Experimentally, MgTe (P63mc) has a volume of 33.00 Å³/atom (diffraction). With r2SCAN+rVV10, at 300 K with vibrations, we obtain for MgTe [F-43m] a phonon-corrected volume V at room temperature from the r2SCAN meta-GGA of 33.62 A^3/atom.